Computed values

CuTlSe (P4/nmm); DFT (r2SCAN); volume per atom 23.2 Å³/atom
BaY2PdO5 (P4/mbm); DFT (PBE); volume per atom 14.1 Å³/atom; vs experimental value: volume = 13.78 Å³/atom (diffraction)